AgC2N3 (Pnma, no. 62), (100) biaxial strain, ε = +2.4%; DFT (r2SCAN); volume per atom 15.1 Å³/atom [experimental value: unstrained AgC2N3 (Pnma): volume 14.53 Å³/atom (diffraction)]
Li2BiIO6 (R-3, no. 148); DFT (r2SCAN); magnitude of e²qQ/h at the Bi site 172 MHz; max. NQR freq. (Bi) 28.7 MHz; zz component of the I electric-field-gradient tensor in its principal axis system 0.24 ×10²¹ V/m²; asymmetry parameter η of the I EFG tensor 0.00; magnitude of e²qQ/h at the I site 3.94 MHz; max. NQR freq. (I) 1.18 MHz
NaZn(SO4)F (C2/c), holes; r2SCAN + spin-orbit coupling; thermopower at 900 K for a doping level of 1e+18 cm⁻³ 852 uV/K; thermopower at 900 K for a doping level of 1e+19 cm⁻³ 654 uV/K; thermopower at 900 K for a doping level of 1e+20 cm⁻³ 456 uV/K; thermopower at 900 K for a doping level of 1e+21 cm⁻³ 257 uV/K
Li2ScGaCl6 (R3); DFT (r2SCAN); electron density-of-states effective mass 13 mₑ; electron effective density of states (Nc) at 300 K 1.2e+21 per cm³; CB1–CB2 separation 0.02 eV; effective mass of holes 4.4 mₑ; density-of-states mass md* for holes 5.0 mₑ; 300 K effective density of valence-band states NV 2.8e+20 per cm³
BaRh2Zn3 (Cmcm, no. 63); DFT (r2SCAN); PDOS(EF) of barium 5d orbitals per eV per atom of Ba 0.56; PDOS(EF) of rhodium 4d orbitals per eV per atom of Rh 0.40; PDOS(EF) of zinc 3d orbitals per eV per atom of Zn 0.012
Ti2MoRu (Fm-3m, no. 225); DFT (LDA) (remark: without LO-TO splitting); top zone-centre optical mode 278 cm⁻¹
Pm(SeO3)F (P21/m); DFT (r2SCAN) (remark: 4f levels left out); E_above_hull 37 meV atom⁻¹; theoretical density 4.44 g/cm³
As2SeS2 (R-3m, no. 166), holes; r2SCAN + spin-orbit coupling (remark: The undoped crystal's own electrons and holes change the coefficient by 10 μV/K or more up to 10¹⁹ per cm³ at 900 K, and the second set's often at heavier doping and lower temperature too. Those values hang on the gap, and on giving electrons and holes the same relaxation time. r2SCAN usually makes a gap too narrow. HSE06 gives these bands a gap of 1.16 eV); maximum power factor divided by relaxation time at 300 K 26 ×10¹⁰ W/(m K² s); maximum power factor divided by relaxation time at 600 K 62 ×10¹⁰ W/(m K² s)
Zn2GaV3O8 (R-3); r2SCAN+U shifted to the HSE06 gap; direct-transition absorption onset at α = 1 × 10⁴ cm⁻¹ 3.11 eV; theoretical E_onset − Eg 0.02 eV; direct-transition absorption onset at α = 10 × 10⁴ cm⁻¹ 3.11 eV; optical absorption coefficient for vertical transitions at a wavelength of 589 nm 0.00 per μm; ideal PCE at 0.5 μm absorber thickness (direct transitions only) 3.3 %
Cu6AlSi (Pmm2, no. 25); DFT (r2SCAN); spectral position of the reflectivity minimum 520 nm; minimum reflectance of the dip 32 %
BiInS (C2/m); rev-vdW-DF2; theoretical E_gap 0.31 eV
MgZrWO6 (P42nm, no. 102); DFT (r2SCAN); main Raman peak position 860 cm⁻¹; percent of the area under the Raman spectrum due to the strongest band 20; scattering efficiency of the strongest Raman-active phonon 190 ×10⁻⁹ per cm per sr; total Raman scattering efficiency S 930 ×10⁻⁹ per cm per sr; average high-frequency dielectric constant ε∞ 4.86
K2SrCd2S4 (C2/m, no. 12); DFT (PBEsol); volume per atom 26.7 Å³/atom
AgRuO3 (R-3, no. 148); DFT (r2SCAN); ab-plane hole mass 0.86 mₑ; effective hole mass along the crystallographic c axis 27 mₑ
Y2Cu4AlGe3 (P-4m2); DFT (r2SCAN); imaginary part of the interband dielectric function at 0.5 eV 68; imaginary part of the interband dielectric function at 0.75 eV 34; imaginary part of the interband dielectric function at 1 eV 25; imaginary part of the interband dielectric function at 1.25 eV 16; imaginary part of the interband dielectric function at 1.5 eV 15; imaginary part of the interband dielectric function at 2 eV 17
Hf5IrZn4 (P4/mmm); DFT (r2SCAN); distance between the nearest hafnium and iridium atoms 2.82 Å; distance between the nearest hafnium and zinc atoms 2.83 Å
gamma-Sn3N4, (311)-oriented surface; DFT (r2SCAN); γ_surf 1.93 J/m²
La5Y4Sc (P4/mmm, no. 123); DFT (r2SCAN); volume per atom 34.9 Å³/atom
Cu5Al (P-62m, no. 189); DFT (r2SCAN); volume per atom 11.8 Å³/atom
Nb4N5 (I4/m, no. 87), (001) biaxial strain, ε = +0.8%; PET-MAD-S 1.6 (machine-learned potential); volume per atom 11.4 Å³/atom [experimental value: unstrained Nb4N5 (I4/m): volume 11.28 Å³/atom (diffraction)]
Ca2Ir4GaGe3 (P-4m2, no. 115); DFT (r2SCAN); elastic stiffness C11 203 GPa; elastic stiffness C12 107 GPa; elastic stiffness C13 125 GPa; elastic stiffness C33 208 GPa; elastic stiffness C44 43.0 GPa; elastic stiffness C66 63.0 GPa
MgIn2GeP4 (I-42m, no. 121); hybrid DFT (HSE06); heat of formation -0.35 eV atom⁻¹
LuCoGe3 (I4mm, no. 107); MS-B86bl; heat of formation -0.47 eV atom⁻¹
CsGa3I8 (C2/m, no. 12); r2SCAN+rVV10; theoretical smallest valence-to-conduction band separation at the same k-point 2.30 eV; theoretical Eg^SOC 2.04 eV
SbN2Te2 (C2/m, no. 12); r2SCAN+rVV10; PDOS(EF) of antimony 5s orbitals per eV per atom of Sb 0.30; PDOS(EF) of antimony 5p orbitals per eV per atom of Sb 0.034; PDOS(EF) of nitrogen 2p orbitals per eV per atom of N 0.004; PDOS(EF) of tellurium 5s orbitals per eV per atom of Te 0.002; PDOS(EF) of tellurium 5p orbitals per eV per atom of Te 0.74
Np3HfZr2N6 (C2/m, no. 12); DFT (r2SCAN); ⟨V_Bader⟩(Np) 17.5 Å³; ⟨V_Bader⟩(Hf) 11.1 Å³; ⟨V_Bader⟩(Zr) 11.6 Å³; ⟨V_Bader⟩(N) 12.3 Å³
Sc4MnRh5 (P4/mmm, no. 123); DFT (r2SCAN); zz component of the Mn electric-field-gradient tensor in its principal axis system 0.31 ×10²¹ V/m²; asymmetry parameter η of the Mn EFG tensor 0.00; magnitude of e²qQ/h at the Mn site 2.49 MHz; max. NQR freq. (Mn) 0.748 MHz
La3YO6 (R-3, no. 148), Y interstitial, in the growth environment that most promotes this defect; r2SCAN with HSE06 band edges (remark: further charges may be stable); formation energy in the +3 charge state with the Fermi level at the valence band maximum -9.59 eV; formation energy in the +2 charge state with the Fermi level at the valence band maximum -5.61 eV
Rb2LiPuI5 (Cmc21, no. 36); r2SCAN+U; E_above_hull 0.0 meV atom⁻¹; theoretical density 4.55 g/cm³
half-Heusler LuPtBi (F-43m); HSE06+D3; Debye characteristic temperature 236 K [experimental value: Debye temperature 190 K (cubic half-Heusler, calorimetric, specific heat)]
CuInS2 (Pna21, no. 33), (010)-oriented surface, S termination above CuIn, from the bulk band edges; hybrid DFT (HSE06); surface EA 4.63 eV [experimental value: CuInS2 (chalcopyrite, I-42d): surface electron affinity 4.04 eV]
TlCl2 (I41/a, no. 88); r2SCAN+rVV10; heat of formation -1.04 eV atom⁻¹